{"formula": "TlMgY", "sg": "#189", "xc": "DFT-r2SCAN", "remark": "metallic, and in good metals electrons carry most of the heat", "K/μ": 1.33, "speed of sound (longitudinal) [km s⁻¹]": 4.15, "vt [km s⁻¹]": 2.55, "Debye velocity [km s⁻¹]": 2.81, "Debye temp. [K]": 285, "glass limit of κ_lat [W/mK]": 0.60}
{"formula": "GaBa2SiP", "sg": "#11", "xc": "r²SCAN+rVV10", "K/μ": 2.03, "speed of sound (longitudinal) [km s⁻¹]": 3.64, "vt [km s⁻¹]": 1.98, "Debye velocity [km s⁻¹]": 2.21, "Debye temp. [K]": 208, "glass limit of κ_lat [W/mK]": 0.42}
{"formula": "VPtS4", "sg": "#1", "xc": "r²SCAN+rVV10", "K/μ": 1.85, "speed of sound (longitudinal) [km s⁻¹]": 3.68, "vt [km s⁻¹]": 2.07, "Debye velocity [km s⁻¹]": 2.30, "Debye temp. [K]": 256, "glass limit of κ_lat [W/mK]": 0.61}
{"formula": "AuAs3Te4", "sg": "#139", "xc": "r²SCAN+rVV10", "remark": "metallic, and in good metals electrons carry most of the heat", "K/μ": 2.69, "speed of sound (longitudinal) [km s⁻¹]": 3.77, "vt [km s⁻¹]": 1.88, "Debye velocity [km s⁻¹]": 2.11, "Debye temp. [K]": 216, "glass limit of κ_lat [W/mK]": 0.49}
{"formula": "CrB (chromium monoboride)", "sg": "#62", "xc": "DFT-r2SCAN", "remark": "metallic, and in good metals electrons carry most of the heat", "K/μ": 1.06, "speed of sound (longitudinal) [km s⁻¹]": 8.58, "vt [km s⁻¹]": 5.54, "Debye velocity [km s⁻¹]": 6.08, "Debye temp. [K]": 890, "glass limit of κ_lat [W/mK]": 2.6}
{"formula": "AgIr5Y6", "sg": "#71", "xc": "DFT-r2SCAN", "remark": "metallic, and in good metals electrons carry most of the heat", "K/μ": 2.88, "speed of sound (longitudinal) [km s⁻¹]": 4.13, "vt [km s⁻¹]": 2.01, "Debye velocity [km s⁻¹]": 2.26, "Debye temp. [K]": 246, "glass limit of κ_lat [W/mK]": 0.61}
{"formula": "AlVO4 (aluminium vanadate)", "sg": "#30", "xc": "DFT-r2SCAN", "K/μ": 2.22, "speed of sound (longitudinal) [km s⁻¹]": 8.97, "vt [km s⁻¹]": 4.76, "Debye velocity [km s⁻¹]": 5.32, "Debye temp. [K]": 756, "glass limit of κ_lat [W/mK]": 2.3}
{"formula": "La12Ni6Ag", "sg": "Im-3", "xc": "DFT-r2SCAN", "remark": "metallic, and in good metals electrons carry most of the heat", "K/μ": 3.20, "speed of sound (longitudinal) [km s⁻¹]": 2.81, "vt [km s⁻¹]": 1.32, "Debye velocity [km s⁻¹]": 1.49, "Debye temp. [K]": 147, "glass limit of κ_lat [W/mK]": 0.33}
{"formula": "Sn4CuPdBa2", "sg": "#38", "xc": "DFT-r2SCAN", "remark": "metallic, and in good metals electrons carry most of the heat", "K/μ": 1.81, "speed of sound (longitudinal) [km s⁻¹]": 3.69, "vt [km s⁻¹]": 2.08, "Debye velocity [km s⁻¹]": 2.31, "Debye temp. [K]": 227, "glass limit of κ_lat [W/mK]": 0.48}
{"formula": "Ga2Te3 (digallium tritelluride)", "sg": "#109", "xc": "r²SCAN+rVV10", "K/μ": 1.63, "speed of sound (longitudinal) [km s⁻¹]": 2.80, "vt [km s⁻¹]": 1.63, "Debye velocity [km s⁻¹]": 1.81, "Debye temp. [K]": 165, "glass limit of κ_lat [W/mK]": 0.32, "measured": "Ga2Te3 (zinc-blende, F-43m): Debye temperature = 245 K (polycrystal, from elastic constants, sound velocities)"}
{"formula": "AgAsS2", "sg": "#15", "xc": "DFT-r2SCAN", "K/μ": 3.43, "speed of sound (longitudinal) [km s⁻¹]": 3.54, "vt [km s⁻¹]": 1.62, "Debye velocity [km s⁻¹]": 1.83, "Debye temp. [K]": 199, "glass limit of κ_lat [W/mK]": 0.50}
{"formula": "CuFeMg4La2", "sg": "#38", "xc": "DFT-r2SCAN", "remark": "metallic, and in good metals electrons carry most of the heat", "K/μ": 1.88, "speed of sound (longitudinal) [km s⁻¹]": 4.24, "vt [km s⁻¹]": 2.37, "Debye velocity [km s⁻¹]": 2.63, "Debye temp. [K]": 274, "glass limit of κ_lat [W/mK]": 0.61}
{"formula": "Lu3Cu3Ga8", "sg": "Immm", "xc": "DFT-r2SCAN", "remark": "metallic, and in good metals electrons carry most of the heat", "K/μ": 1.85, "speed of sound (longitudinal) [km s⁻¹]": 4.31, "vt [km s⁻¹]": 2.42, "Debye velocity [km s⁻¹]": 2.69, "Debye temp. [K]": 314, "glass limit of κ_lat [W/mK]": 0.78}
{"formula": "Al2ZrB6", "sg": "#191", "xc": "DFT-r2SCAN", "remark": "metallic, and in good metals electrons carry most of the heat", "K/μ": 1.51, "speed of sound (longitudinal) [km s⁻¹]": 9.64, "vt [km s⁻¹]": 5.71, "Debye velocity [km s⁻¹]": 6.33, "Debye temp. [K]": 900, "glass limit of κ_lat [W/mK]": 2.7}
{"formula": "MgFeTiP3O12", "sg": "#161", "xc": "r²SCAN+U", "K/μ": 2.13, "speed of sound (longitudinal) [km s⁻¹]": 8.40, "vt [km s⁻¹]": 4.52, "Debye velocity [km s⁻¹]": 5.04, "Debye temp. [K]": 655, "glass limit of κ_lat [W/mK]": 1.8}
{"formula": "AuPtTi", "sg": "#129", "xc": "DFT-r2SCAN", "remark": "metallic, and in good metals electrons carry most of the heat", "K/μ": 3.06, "speed of sound (longitudinal) [km s⁻¹]": 4.27, "vt [km s⁻¹]": 2.04, "Debye velocity [km s⁻¹]": 2.29, "Debye temp. [K]": 270, "glass limit of κ_lat [W/mK]": 0.73}
{"formula": "ZnIr2Y4", "sg": "#166", "xc": "DFT-r2SCAN", "remark": "metallic, and in good metals electrons carry most of the heat", "K/μ": 3.18, "speed of sound (longitudinal) [km s⁻¹]": 4.01, "vt [km s⁻¹]": 1.89, "Debye velocity [km s⁻¹]": 2.12, "Debye temp. [K]": 222, "glass limit of κ_lat [W/mK]": 0.54}
{"formula": "YHf2Sn", "sg": "Cmcm", "xc": "DFT-r2SCAN", "remark": "metallic, and in good metals electrons carry most of the heat", "K/μ": 1.62, "speed of sound (longitudinal) [km s⁻¹]": 4.09, "vt [km s⁻¹]": 2.38, "Debye velocity [km s⁻¹]": 2.64, "Debye temp. [K]": 268, "glass limit of κ_lat [W/mK]": 0.57}
{"formula": "Mn4AuZnN2", "sg": "Amm2", "xc": "DFT-r2SCAN", "remark": "metallic, and in good metals electrons carry most of the heat", "K/μ": 1.55, "speed of sound (longitudinal) [km s⁻¹]": 5.00, "vt [km s⁻¹]": 2.94, "Debye velocity [km s⁻¹]": 3.26, "Debye temp. [K]": 420, "glass limit of κ_lat [W/mK]": 1.1}
{"formula": "NbS2 (niobium disulphide)", "sg": "#166", "xc": "r²SCAN+rVV10", "remark": "metallic, and in good metals electrons carry most of the heat", "K/μ": 1.96, "speed of sound (longitudinal) [km s⁻¹]": 4.24, "vt [km s⁻¹]": 2.34, "Debye velocity [km s⁻¹]": 2.60, "Debye temp. [K]": 286, "glass limit of κ_lat [W/mK]": 0.67, "measured": "NbS2 (2H, P63/mmc): Debye temperature = 259 K (calorimetric, heat capacity)"}
{"formula": "IrMg3O6", "sg": "#148", "xc": "DFT-r2SCAN", "K/μ": 2.08, "speed of sound (longitudinal) [km s⁻¹]": 6.54, "vt [km s⁻¹]": 3.54, "Debye velocity [km s⁻¹]": 3.95, "Debye temp. [K]": 532, "glass limit of κ_lat [W/mK]": 1.5}
{"formula": "ThCr2Si2-type Co2TlS2", "xc": "DFT-r2SCAN", "remark": "metallic, and in good metals electrons carry most of the heat", "K/μ": 2.05, "speed of sound (longitudinal) [km s⁻¹]": 3.61, "vt [km s⁻¹]": 1.96, "Debye velocity [km s⁻¹]": 2.19, "Debye temp. [K]": 245, "glass limit of κ_lat [W/mK]": 0.59}
{"formula": "BaB4Se7", "sg": "#31", "xc": "DFT-r2SCAN", "K/μ": 1.31, "speed of sound (longitudinal) [km s⁻¹]": 4.70, "vt [km s⁻¹]": 2.89, "Debye velocity [km s⁻¹]": 3.19, "Debye temp. [K]": 351, "glass limit of κ_lat [W/mK]": 0.79}
{"formula": "Tb2SrSe4", "sg": "#62", "xc": "r²SCAN+rVV10", "K/μ": 1.93, "speed of sound (longitudinal) [km s⁻¹]": 3.88, "vt [km s⁻¹]": 2.15, "Debye velocity [km s⁻¹]": 2.39, "Debye temp. [K]": 236, "glass limit of κ_lat [W/mK]": 0.50}